DFT results

| formula | symmetry | system | method | remark | result | measured |
|---|---|---|---|---|---|---|
| FeGa2O4 | Imma | - | hybrid DFT (HSE06) | - | calculated E_g 1.20 eV | - |
| InAl4P4As | I-4 | - | DFT-LDA | - | hole effective mass (harmonic mean over directions) 0.296 m0 | - |
| ordered Zr0.5Ti0.5Ir3 | P4/mmm | - | DFT (r2SCAN) | - | DOS within ~0.2 eV of E_F 0.679 states/eV per atom | - |
| BSe | R-3m | sheet, 4 layers | HSE06+D3(BJ) | - | calculated direct gap E_g,dir 3.756 eV | - |
| UNiAl | P-62m | - | DFT (r2SCAN) | - | 6d orbital population per U atom (occupied states) 3.0; band center ε_6d − E_F of occupied U states -2.77 eV; 5f orbital population per U atom (occupied states) 2.9; band center ε_5f − E_F of occupied U states -0.87 eV; 3d orbital population per Ni atom (occupied states) 8.7; band center ε_3d − E_F of occupied Ni states -2.57 eV | - |
| B19 TiPd | Pmma | - | DFT (r2SCAN) | - | unit-cell parameter a 4.566 Å; cell length b 2.774 Å; unit cell dimension c 4.874 Å | a = 4.56 Å (powder, X-ray diffraction, on the paper's own axes) |
| Al4Sb2Te2Se | Cc | Mg on Al's site | the study of a defect (r2SCAN+rVV10, against HSE06's band edges, with one trapped carrier's self-interaction removed) | - | defect formation enthalpy at mid-gap E_F under the growth conditions most favourable to the defect 0.78 eV | - |
| YAs/GaN(000-1) metal-semiconductor junction | - | - | r2SCAN with HSE06 band edges | this method failed its lab check | n-type Schottky barrier height 0.92 eV; p-type Schottky barrier height 2.24 eV | - |
| SrSnTeO6 | P312 | point defect N_O | r2SCAN with HSE06 band edges | - | 300 K emission peak width (FWHM) for capture of a VBM hole by the -1 charge state 0.67 eV | - |
| SrHfP2 | R-3m | - | DFT (r2SCAN) | - | bulk modulus K 83 GPa | - |
| NpNiSi3 | I4mm | neptunium-237 Mössbauer spectra | DFT (r2SCAN) | - | Np IS vs. NpAl2 18 mm/s | - |
| SrCuSbOSe2 | P21/m | - | r2SCAN + SOC | The undoped crystal's own electrons and holes change the coefficient by 10 μV/K or more up to 10¹⁸ per cm³ at 900 K, and the second set's often at heavier doping and lower temperature too. Those values hang on the gap, and on giving electrons and holes the same relaxation time. r2SCAN usually makes a gap too narrow. HSE06 gives these bands a gap of 1.78 eV | intrinsic thermopower at 600 K -798 μV K⁻¹; intrinsic thermopower at 900 K -531 μV K⁻¹ | - |
| Si2(CN2)N2 | Aea2 | point defect In_C | hybrid DFT (HSE06) | further charges may be stable | 0–0 transition energy for electron capture starting from charge state 0 3.88 eV; classical ΔE_b for nonradiative electron capture at charge 0 2.23 eV; PL band maximum ħω_max for radiative capture of a CBM electron in charge state 0 2.92 eV | - |
| Pm-3m Ba3SnO(111)/Pmn21 Ag3PS4(010) stack | - | - | r2SCAN+rVV10 | - | shortest interfacial contact distance 2.62 Å; dipole-induced potential shift at the interface -2.11 eV | - |
| ScPdAs | F-43m | (311) facet | DFT (r2SCAN) | may be polar | surface energy per unit area 1.43 J m-2 | - |
| Ra2UO4 | Pbam | - | r2SCAN+U | - | mean Bader atomic volume of radium 27.7 Å^3; mean Bader atomic volume of uranium 18.2 Å^3; mean Bader atomic volume of oxygen 16.3 Å^3 | - |
| La4AuGeN | Cmcm | - | DFT (r2SCAN) | - | minimum La–N interatomic distance 2.52 Å; minimum La–Au interatomic distance 2.85 Å; minimum La–Ge interatomic distance 3.05 Å | - |
| K3TlF4 | Amm2 | - | hybrid DFT (HSE06) | - | calculated E_g^dir 5.21 eV; calculated band gap in the presence of spin-orbit coupling 4.29 eV; calculated E_g^dir (with SOC) 4.31 eV | - |
| YNi5 | P6/mmm | - | DFT (r2SCAN) | without LO-TO splitting | highest Γ-point phonon frequency 317 cm⁻¹ | - |
| RaMg2Sb2 | P-3m1 | - | r2SCAN+rVV10 | - | E above hull 0.0 meV per atom; atomisation energy per atom 3.08 eV/atom; mass per unit volume 5.15 g/cc; SOC-corrected formation energy -0.901 eV/atom | - |
| YMnCo4 | F-43m | neutral Co vacancy, 24-atom cell | hybrid DFT (HSE06) | - | DOS within ~0.4 eV of E_F 0.391 states/eV per atom; spin polarization near E_F -9.40 %; highest spin moment of any atom 4.197 μ_B | - |
| Sc2InGaN4 | R-3m | - | PET-OMAD-S (machine-learned potential) | - | bulk modulus K 197 GPa | - |
| RhPd2Zn3Ga3 | P-62m | - | DFT (r2SCAN) | - | interband contribution to ε_2 at 0.5 eV 96; interband contribution to ε_2 at 0.75 eV 49; interband contribution to ε_2 at 1 eV 26; interband contribution to ε_2 at 1.25 eV 22; interband contribution to ε_2 at 1.5 eV 18; interband contribution to ε_2 at 2 eV 16 | - |
| CsAlThTe4 | P21/m | - | r2SCAN+rVV10 | - | abs(C_Q) for Al 3.01 MHz; highest NQR transition frequency for Al 0.814 MHz; electric field gradient (EFG) V_zz at thorium nuclei -28.2 ×10²¹ V/m²; Th-site field-gradient asymmetry parameter 0.82; abs(C_Q) for Th 2121 MHz; highest NQR transition frequency for Th 578 MHz | - |
| TlPuO(AsO4) | C2/c | - | DFT (r2SCAN) | - | E above hull 35 meV per atom; atomisation energy per atom 4.89 eV/atom; mass per unit volume 7.48 g/cc; SOC-corrected formation energy -2.081 eV/atom | - |
| GdAlO3 | R-3c | - | DFT (r2SCAN) | - | volume per atom 10.3 Å^3/atom | GdAlO3 (Pnma): volume 10.38 Å³/atom (295 K, diffraction) |
| Na2Ag2NpSe4 | C2/m | - | DFT (r2SCAN) | - | enthalpy of formation -1.09 eV/atom | - |
| Ba4PtGa3 | Pmm2 | - | PBEsol + SOC | - | plasma frequency along the a axis 2.8 eV; b-axis plasma energy 2.1 eV; plasma frequency ω_p along c 1.6 eV | - |
| ordered Mg0.75Hg0.25Se | R-3m | - | DFT (PBEsol) | - | enthalpy of formation -0.93 eV/atom | - |
| CaAl2O(BO3)2 | R-3c | - | GW (G0W0@r2SCAN) | - | calculated E_g^dir 8.33 eV; QP renormalization factor Z_VBM 0.80; QP weight at the CBM 0.88 | - |
| Na2InSbI6 | R3 | - | DFT (r2SCAN) | - | unit-cell parameter a 8.012 Å; unit cell dimension c 22.27 Å; mass per unit volume 4.200 g/cc; average nearest-neighbor distance 3.113 Å; avg. distance from I to its 4 NNs 3.237 Å | - |
| coesite (SiO2) | - | [001] axis strained uniaxially by -2.4% | hybrid DFT (HSE06) | doubtful: a label or description may not fit the structure that was computed | calculated direct gap E_g,dir 7.926 eV | unstrained SiO2 (P42/mnm): optical gap 8.75 eV (single crystal, 290 K, optical absorption threshold) |